Computed values

Al4Ga2P3As3 [Pmm2], neutral vacant aluminum site (Va_{Al}) (site 2 of 4), 24-atom simulation cell / PBEsol / mean radial displacement of the defect's first coordination shell (positive outward) -0.160 Å / maximum host-atom displacement Δr_max 0.207 Å
PdNa2O2 [Immm], fluorine on the oxygen site (F_{O}), at the chemical potential limit most favorable to the defect / r²SCAN with HSE06 band edges / defect formation energy at the valence band maximum (q = +1) 0.83 eV / defect formation energy at the valence band maximum (q = 0) 2.27 eV / defect formation energy at the valence band maximum (q = -1) 4.39 eV
C2H4K2N2O5 [P2_1/c], vacant nitrogen site (Va_{N}), Wyck. 4e, frac. coords [0.26, 0.51, 0.52] / r²SCAN+rVV10 with HSE06 band edges / (+1/0) level relative to the valence band maximum 1.61 eV / (+1/0) level's depth below the conduction band minimum 2.89 eV / (0/−1) level relative to the valence band maximum 3.82 eV / (0/−1) level's depth below the conduction band minimum 0.68 eV
MnOF [P4_12_12] / r²SCAN+U / vibrational free energy at 50 K 62 meV per atom / vibrational free energy at 100 K 61 meV per atom / vibrational free energy at 200 K 53 meV per atom / vibrational free energy at 298 K 38 meV per atom / vibrational free energy at 600 K -47 meV per atom / vibrational free energy at 1000 K -216 meV per atom
Ga2CuPt6 [P4_2/mnm] / r²SCAN / unscreened Drude ħω_p 4.12 eV / lowest of the three principal unscreened plasma energies 3.91 eV / plasmonic figure of merit −ε′/ε″ at 633 nm 0.42 / absorptance averaged over the solar spectrum in the opaque limit 35 % / visible light transmittance of a 10 nm film 23 % / width of the hyperbolic frequency range 0.00 eV
Tc2NiBa4O12 [R-3m] / r²SCAN+U shifted to the HSE06 gap / calculated absorption edge offset above E_g 0.12 eV / photon energy hν at the 10 per micron onset of direct absorption 2.59 eV / direct optical absorption coefficient α at λ = 589 nm 0.00 per μm / ideal solar cell efficiency η (thickness L = 0.5 μm, direct absorption) 13.3 %
zinc-blende boron nitride / r²SCAN-L / calculated minimum direct band gap 9.02 eV [experimental value: BN (hexagonal (layered), P63/mmc): smallest direct gap 6.42 eV (film, 300 K, photocurrent excitation spectroscopy)]
ZnBi2F11 [Ibam] / HSE06 / calculated bandgap energy 0.00 eV
MoTi [Pm-3m] / revTPSS (remark: doubtful: it includes the strain energy of another functional's geometry) / mixing enthalpy (reference states: Mo and Ti, both in space group Im-3m) -91.05 meV per atom
CaPdPt2O6 [Cmmm] / HSE06 / calculated minimum direct band gap 1.85 eV / calculated band-gap energy (incl. SOC) 1.88 eV / calculated min. direct gap (incl. SOC) 1.88 eV
Cu2SrO3 [Pmmn], [001] axis strained uniaxially by -1.5% / MACE-MPA-0 (machine-learned potential) / cell volume per atom 13.5 Å³/atom
Ac3WO6Cl3 [P63/m] / r²SCAN / mean net atomic charge of Ac from Bader analysis 2.33 e / mean net atomic charge of W from Bader analysis 3.06 e / mean net atomic charge of O from Bader analysis -1.28 e / mean net atomic charge of Cl from Bader analysis -0.78 e
β-barium metaphosphate, absolute temperature 600 K / r²SCAN / median heat-carrier MFP 1.6 nm / median v_g (heat carriers) 2.0 km s⁻¹ / median lifetime of heat-carrying phonons 1.0 ps
crystalline Os3Ta on amorphous HfSiO4 / r²SCAN (remark: a learned potential made the glass) / electrode work function (WF) after interface cleavage 4.662 eV / work of separation W_sep without relaxation 2.152 J/m²
Ag3SrGe [P4/nmm] / r²SCAN / interband ε_2 at 0.5 eV 30 / interband ε_2 at 0.75 eV 21 / interband ε_2 at 1 eV 24 / interband ε_2 at 1.25 eV 28 / interband ε_2 at 1.5 eV 24 / interband ε_2 at 2 eV 26
HfSrN2 [P4/nmm], absolute temperature 600 K / r²SCAN / lattice component of thermal conductivity (κ_l) 3.2 W m⁻¹ K⁻¹ / isotopically pure κ_ph 3.2 W m⁻¹ K⁻¹ / lattice contribution to the thermal conductivity with 100 nm grains 2.8 W m⁻¹ K⁻¹ / lattice thermal diffusivity 1.4 mm²/s / volumetric heat capacity at constant volume 2.34 MJ/(m³ K) / heat-capacity-weighted phonon–phonon linewidth in per cent of frequency 5.2
KNbO3 (potassium niobate) [Pm-3m] / HSE06, on the structure from B3LYP / high-frequency dielectric constant (HSE06) 5.24 [experimental value: electronic permittivity 4.69]
BaCa3C4O12 [R32] / r²SCAN / electron effective mass 1.60 m0
Sc2Ba3O6 [I4/mmm], (103) surface, outermost layer Ba, subsurface 2 O, from the bulk band edges / HSE06 / E_vac − E_CBM 0.39 eV
RuBiO4 [Pc] / r²SCAN / elastic stiffness C44 108 GPa / elastic stiffness C55 48.7 GPa / elastic stiffness C66 28.8 GPa / elastic stiffness C15 24.3 GPa / elastic stiffness C25 -14.9 GPa / elastic stiffness C35 25.3 GPa
SnZr3 [Cmcm], at the lattice parameters of Ti3Sn / PET-OMat-S (machine-learned potential) / frequency of the lowest Γ-point optical mode (negative values denote imaginary frequencies) 88.64 cm^-1
RuGe [Pnma] / r²SCAN / ρλ figure of merit along the worst transport axis 16.3 ×10⁻¹⁶ Ω m²
FePd6 [C2/m] / r²SCAN / D_calc 11.26 g/cc / energy above the lowest-energy combination of other phases 10 meV per atom / atomization energy per atom 4.29 eV/atom / DOS at E_F 0.74 per eV per atom
Sn6Pt5Mg4 [R3m] / r²SCAN / elastic stiffness C11 151 GPa / elastic stiffness C12 78.9 GPa / elastic stiffness C13 79.3 GPa / elastic stiffness C33 152 GPa / elastic stiffness C44 34.3 GPa / elastic stiffness C14 -1.3 GPa
LiVS2 (lithium vanadium disulfide) [P-3m1], neutral vacant lithium site (Va_{Li}), Li-rich regime / r²SCAN / defect formation enthalpy ΔH_f 2.55 eV
Li5SiP3 [Cc] / r²SCAN / calculated minimum direct band gap 1.59 eV
Ga2Mo3TaC2 [P3m1] / r²SCAN / ħω_p 4.64 eV / rms band velocity at the Fermi level 4.53 ×10⁵ m/s / ρλ 11.3 ×10⁻¹⁶ Ω m² / ω_p,min 2.47 eV / largest principal plasma frequency 5.41 eV / ρλ product along the best axis 8.67 ×10⁻¹⁶ Ω m²
NpAuRbSe3 [Cmcm] / r²SCAN+rVV10 / hole effective mass along the a axis 0.49 m0 / effective mass of holes in the c direction 1.5 m0 / hole eff. mass (b direction) 44 m0
MgY6Se8 [Fm-3m] / r²SCAN+rVV10 / heat of formation -2.04 eV/atom
ScZnGaSi [Pmmm] / r²SCAN / heat of formation -0.40 eV/atom
BaWTeO5F2 [P21/c], Te vacancy, in the growth that favours it most / r²SCAN with HSE06 band edges (remark: further charges may be stable) / defect formation energy at the valence band maximum (q = +2) 3.08 eV / defect formation energy at the valence band maximum (q = +1) 4.38 eV / defect formation energy at the valence band maximum (q = 0) 5.28 eV / defect formation energy at the valence band maximum (q = -2) 8.46 eV / defect formation energy at the valence band maximum (q = -3) 11.20 eV / defect formation energy at the valence band maximum (q = -4) 14.05 eV
PdNiBaP4 [I-4m2] / r²SCAN / cell volume per atom 18.7 Å³/atom